DFT results

Calculations on Ga2SiO5 [P-1] with DFT (r2SCAN) yield a volume of 10.0 Å³/atom.
Calculations on CaCrF6 [R-3] with hybrid DFT (HSE06) yield a computed band gap of 3.22 eV.
Calculations on FeRh2Se4 [C2/m] (at 600 K) with DFT (r2SCAN) yield a median speed (heat carriers along the best direction) of 1.9 km/s and a median lifetime (heat carriers along the best direction) of 2.1 ps.
Calculations on Ge4Se3S [Pmn21] with DFT (r2SCAN) yield a density of 5.03 g/cm³, an energy above competing phases of 94 meV/atom and a cohesive energy of 3.42 eV/atom.
Calculations on A-site-ordered spinel CuInCr4Se8 with DFT (r2SCAN) yield an other spins edge below the valence band top of 0.06 eV and an other spins edge above the conduction band bottom of 0.47 eV.
With DFT (PBEsol), we obtain for Fe9Co7 [Pm-3m] a plasma energy (carriers by spin, majority) of 5.3 eV, a states at Fermi level (carriers by spin, majority) of 0.15 per eV per atom, an electron phonon coupling lambda (carriers by spin, majority) of 0.072, a transport electron phonon coupling (carriers by spin, majority) of 0.067, a plasma energy (carriers by spin, minority) of 2.5 eV and a states at Fermi level (carriers by spin, minority) of 0.42 per eV per atom.
Calculations on Y6Fe2Sb [Immm] with DFT (r2SCAN) yield a states at the Fermi level of 0.62 per eV per atom.
With DFT (r2SCAN), we obtain for Fe2NiB [I-4] (+4.5% strain along [100], no Poisson relaxation) a mean distance to the nearest neighbour of 2.156 Å, a shortest distance from Ni to its first shell of neighbours of 2.127 Å and a longest distance from Ni to its first shell of neighbours of 2.802 Å.
With DFT (r2SCAN), we obtain for CdAs [Pbca] a density of 6.49 g/cm³, an energy above competing phases of 11 meV/atom and a cohesive energy of 2.13 eV/atom. Measurements on it find a density of 6.63 g/cm³ (orthorhombic).
Calculations on Zn6TiO8 [Fm-3m] with r²SCAN+D3(BJ) yield an energy of formation of -1.87 eV/atom.
With r²SCAN+rVV10, we obtain for C10H21ClN2O [P2_1] a nearest neighbours (H–N) of 1.02 Å, a nearest neighbours (C–H) of 1.08 Å, a nearest neighbours (C–O) of 1.26 Å, a nearest neighbours (C–N) of 1.33 Å and a nearest neighbours (H–Cl) of 2.03 Å.
With DFT (r2SCAN), we obtain for Sr2MgPt3As4 [P-4m2] a mean Bader charge (Sr) of 1.44 e, a mean Bader charge (Mg) of 1.61 e, a mean Bader charge (Pt) of -0.86 e and a mean Bader charge (As) of -0.48 e.
Calculations on Ni9Al6Si10 [R-3m] with DFT (r2SCAN) yield a shear modulus of 90 GPa and a Young's modulus of 228 GPa.
Calculations on La2ZnRhO6 [R-3] with DFT (r2SCAN) yield a permittivity at 633 nm (ε1) of 6.7 and a permittivity at 633 nm (ε2) of 1.3.
Calculations on ordered Hg0.5Zn0.5Te [Cm] with r²SCAN+rVV10 yield a shear modulus of 18.3 GPa, a Young's modulus of 48.7 GPa, a Poisson ratio of 0.33, a density of 6.94 g/cm³, a hydrostatic bulk modulus of 47.4 GPa and a universal anisotropy index of 0.91.
With hybrid DFT (HSE06), we obtain for LaCoAgSi2 [F222] a computed band gap of 0.00 eV.
With r²SCAN+rVV10, we obtain for RbInSnAs2 [C2/m] an energy above hull of 47 meV/atom, a cohesive energy of 3.00 eV/atom, a density of 5.22 g/cm³ and a formation energy with spin-orbit coupling of -0.390 eV/atom.
With DFT (r2SCAN), we obtain for Tl2PbCr2O8 [R-3m] an electrons per atom (filled shells, Tl 6s) of 1.8, a band centre from the valence band top (filled shells, Tl 6s) of -2.33 eV, an electrons per atom (filled shells, Tl 6p) of 0.5, a band centre from the valence band top (filled shells, Tl 6p) of -3.30 eV, an electrons per atom (filled shells, Pb 6s) of 1.9 and a band centre from the valence band top (filled shells, Pb 6s) of -5.40 eV.
Calculations on the (010) facet of ZrCl4 (zirconium tetrachloride) [P2/c] (terminated by 2 Cl over Zr, from the bulk band edges) with r²SCAN+rVV10 yield a surface ionization energy of 8.41 eV.
Calculations on electron transport in RbSc(SeO3)2 [P6_3mc] with HSE06+SOC yield a highest power factor over relaxation time (300 K) of 38 ×10¹⁰ W/(m K² s), a highest power factor over relaxation time (600 K) of 49 ×10¹⁰ W/(m K² s) and a highest power factor over relaxation time (900 K) of 47 ×10¹⁰ W/(m K² s).
With DFT (r2SCAN), we obtain for Co4PdS8 [C2/m] a sunlight absorbed by an opaque piece of 52 %, a daylight through a 10 nm film of 28 %, a width of hyperbolic range of 0.00 eV and a mean interband ε2 from 800 to 2500 nm of 25.
Calculations on ErSiBO5 [P2_1/c] with DFT (r2SCAN) yield a volume of 10.3 Å³/atom.
With DFT (r2SCAN), we obtain for ZrNb5C5 [C2/m] a field gradient Vzz (Zr) of 1.34 ×10²¹ V/m², a field gradient's asymmetry (Zr) of 0.29, a quadrupole coupling size (Zr) of 5.70 MHz and a highest NQR line (Zr) of 1.68 MHz.
Calculations on MgSnZn2Te4 [I-4] (lattice fixed to that of CdSnZn2Te4) with DFT (PBEsol) yield a lowest optical phonon at the zone centre (negative if imaginary) of 30.20 cm⁻¹.
With hybrid DFT (HSE06), we obtain for KLiO [Cmce] (+0.75% shear deformation between [100] and [010]) a computed smallest direct gap of 4.125 eV.
With vdW-DF2, we obtain for MgMnO3 [Cmcm] (remark: not the ground state) a computed band gap of 0.16 eV.
Calculations on Zr4Cr4Si7 [I4/mmm] with DFT (r2SCAN) (remark: metallic, and in good metals electrons carry most of the heat) yield a bulk over shear modulus of 1.29, a longitudinal sound speed of 7.03 km/s, a transverse sound speed of 4.34 km/s, a mean sound speed of 4.79 km/s, a Debye temperature of 574 K and a minimum lattice thermal conductivity of 1.4 W/(m K).
With DFT (r2SCAN), we obtain for Mn2Cu2C [P-3m1] a computed band gap of 0.00 eV.
With DFT (r2SCAN), we obtain for BaYAgSe3 [Cmcm] ((001)-plane biaxial strain: +2%) a volume of 28.0 Å³/atom. As measured, unstrained BaYAgSe3 (Cmcm) has a volume of 26.36 Å³/atom (diffraction).
With DFT (r2SCAN), we obtain for CaAgAu3 [Cmcm] (remark: elastically unstable) a density of 11.7 g/cm³.
With DFT (r2SCAN), we obtain for Ni2PtAl [P4/mmm] a states at the Fermi level per eV per atom of its element (Ni 3d) of 0.56, a states at the Fermi level per eV per atom of its element (Pt 5d) of 0.23 and a states at the Fermi level per eV per atom of its element (Al 3p) of 0.13.
With r²SCAN+U, we obtain for NaLi2PuCl6 [R3] a magnetisation of 0.25 T.